Compound & Symmetry & Case & Theory & Magnetization M [Bohr magnetons per atom] & lab value \\
\hline
PuBi2O4Te & P4/mmm & - & DFT-r2SCAN & 0.52 & - \\
Pb2EuAl3O8 & Pn-3m & - & DFT-r2SCAN & 0.43 & - \\
Mg6Rh5 & I4/mmm & - & DFT-r2SCAN & 0.00 & - \\
intermetallic ScPtCu2 & I4/mmm & - & DFT-r2SCAN & 0.00 & - \\
Sr13Al14 & C2/m & - & DFT-r2SCAN & 0.04 & - \\
1:2 ordered perovskite Nb2CoBa3O9 & - & - & DFT-PBEsol & 0.20 & saturation moment per atom = 0.1 μB (powder, in a saturating field, 0.5 K, SQUID magnetometry) \\
NiGaAlO4 (nickel gallium aluminum oxide) & Imma & - & r²SCAN+U & 0.00 & - \\
Ba12Ag6N (barium silver nitride) & R-3 & - & DFT-r2SCAN & 0.04 & - \\
Gd3CBr5 & P-1 & - & r²SCAN+rVV10 & 0.00 & - \\
Cs4MgIn2As4 (cesium magnesium indium arsenide) & Pccm & - & DFT-r2SCAN & 0.00 & - \\
CrSbF6 & R-3 & +1.5% [1-100]/[0001] shear strain & OFR2 & 0.38 & - \\
MnRhCoSi (manganese rhodium cobalt silicide) & F-43m & (110) surface plane, 4.1 Å thin film & DFT-PBEsol & 1.17 & - \\
intermetallic MnNiPdAl & F-43m & - & DFT-r2SCAN & 1.14 & - \\
TlAgS2 & P2/c & - & DFT-r2SCAN & 0.00 & - \\
intermetallic FeCo2Pd6 & C2/m & - & DFT-r2SCAN & 1.02 & - \\
TiSiSe & P4/nmm & - & DFT-r2SCAN & 0.00 & - \\